Calculated properties

TbAsS (Pnma, no. 62)
functional: DFT (r2SCAN)
As-site Vzz: -30.2 ×10²¹ V/m²
ηQ(As): 0.21
magnitude of the As quadrupole coupling constant: 227 MHz
maximum arsenic nuclear quadrupole resonance (NQR) frequency: 114 MHz
S-site Vzz: -2.58 ×10²¹ V/m²
ηQ(S): 0.18

Mg4RhAg (P4/mmm, no. 123), pressure: 4.5 GPa
functional: PBEsol+SOC
DOS within ~0.2 eV of EF: 0.281 states/eV per atom

Ti2AsTe2 (R-3m, no. 166)
functional: r2SCAN+rVV10
remark: metallic, and in good metals electrons carry most of the heat
K/G: 1.60
longitudinal sound velocity: 3.64 km/s
shear sound velocity: 2.12 km/s
mean sound velocity vm: 2.35 km/s
θD: 246 K
κ_min: 0.54 W/(m K)

monoclinic As2Se3 (P21/c, no. 14), copper at an interstitial site (Cu_i), optimal growth conditions for forming the defect
functional: r2SCAN+rVV10 with HSE06 band edges
defect formation energy of the +2 charge state for EF at the valence band edge: -0.47 eV
defect formation energy of the +1 charge state for EF at the valence band edge: -0.49 eV
defect formation energy of the -1 charge state for EF at the valence band edge: 2.72 eV

(0 0 1) CsCd4As3 surface (P4/mmm, no. 123), terminated by half a plane of Cs, with As beneath
functional: r2SCAN+rVV10
scalar surface stress ½ Tr f (positive if tensile): -0.1 N/m

TaW3, (010) film, about 9 Å thick ({110} on the underlying cubic axes), with Mo for the outermost Ta
functional: hybrid DFT (HSE06)
workfunction: 4.8 eV

tetragonal ZnGeAs2(101)/hexagonal MoS2(0001)
functional: r2SCAN+rVV10
interfacial work of separation: 0.219 J/m^2
shortest interfacial contact distance: 2.88 Å
interface dipole potential step ΔV: -0.0673 eV

C12H13BN8 (P21)
functional: r2SCAN+rVV10
elastic stiffness C44: 5.9 GPa
elastic stiffness C55: 8.4 GPa
elastic stiffness C66: 9.6 GPa
elastic stiffness C15: 1.6 GPa
elastic stiffness C25: 3.1 GPa
elastic stiffness C35: -7.4 GPa

2H-WS2 (P63/mmc), Cr on W's site
functional: hybrid DFT (HSE06)
relaxation energy E_rel (electron capture, initial charge 0): 0.14 eV
avg. phonon energy (e⁻ capture at q = 0): 23 meV
lower-bound Huang-Rhys factor for capture of an electron by the defect with charge 0: 6.1

PtSeTe (P3m1)
functional: PBEsol+SOC
DOS within ~0.2 eV of EF: 0.357 states/eV per atom

HfNbSn (Fmm2, no. 42)
functional: PBEsol+DMFT
largest lasting magnetic moment of any d shell in the paramagnetic regime: 0.203 Bohr magnetons
largest instantaneous d-shell magnetic moment: 1.770 Bohr magnetons
quasiparticle mass enhancement: 1.103

CsLi2SbI6 (R-3, no. 148)
functional: r2SCAN+rVV10
energy separation between the two highest valence bands: 0.35 eV

MnZrBr6 (P-31c, no. 163)
functional: r2SCAN+U+rVV10
electron effective mass in the ab plane: 3.3 m₀
electron effective mass along c: 24 m₀

Cu2CdSiS4 (Pmn21, no. 31), bismuth on the copper site (Bi_Cu), doped with 12.5% bismuth
functional: hybrid DFT (HSE06)
a: 7.602 Å
unit-cell edge length b: 6.640 Å
unit-cell edge length c: 6.472 Å
average nearest-neighbor distance at the 4-coordinate dopant site: 2.752 Å
atomic volume change ΔΩ/Ω0: 4.748 %

double perovskite Ca2InNbO6, conduction electrons
functional: HSE06 + spin-orbit coupling
maximum PF/τ at room temperature: 8.5 ×10¹⁰ W/(m K² s)
maximum PF/τ at 600 K: 21 ×10¹⁰ W/(m K² s)
maximum PF/τ at 900 K: 28 ×10¹⁰ W/(m K² s)

Ag3Hg2In (P-3m1, no. 164)
functional: DFT (r2SCAN)
volume per atom: 20 Å^3/atom

Sr2Rh4AuSb3 (P-4m2)
functional: DFT (r2SCAN)
N(EF): 0.66 per eV per atom

Hg2SeS (C2/m, no. 12), at the lattice parameters of Pb2SeS
functional: DFT (r2SCAN)
lowest optical phonon frequency at Γ (imaginary shown as negative): -82.42 1/cm

CuGa2AsSe2 (I-4m2, no. 119)
functional: hybrid DFT (HSE06)
calculated smallest direct band-gap energy Eg,dir: 0.93 eV

mullite-type Bi2Ga4O9
functional: hybrid DFT (HSE06)
calculated energy band gap: 4.2 eV
experiment: band gap = 2.75 eV (powder)

Ti2Nb3 (R-3m, no. 166), at the lattice parameters of Ti2W3
functional: DFT (r2SCAN)
mean nearest-neighbor separation: 2.667 Å
mean bond length between the Nb site and its 8 nearest neighbours: 2.745 Å

Ga2BP3 (P3m1, no. 156), at the lattice parameters of Ga2BAs3
functional: HSE03
calculated energy band gap: 1.2 eV

VIrSn (F-43m, no. 216)
functional: DFT (r2SCAN)
remark: without LO-TO splitting
maximum zone-center phonon frequency (no LO-TO splitting): 205 1/cm

Sr2NiAuN (P4/mmm)
functional: DFT (r2SCAN)
reflectance at 450 nm: 45 %
reflectance at 550 nm: 47 %
reflectance at 633 nm: 47 %
reflectance at 650 nm: 47 %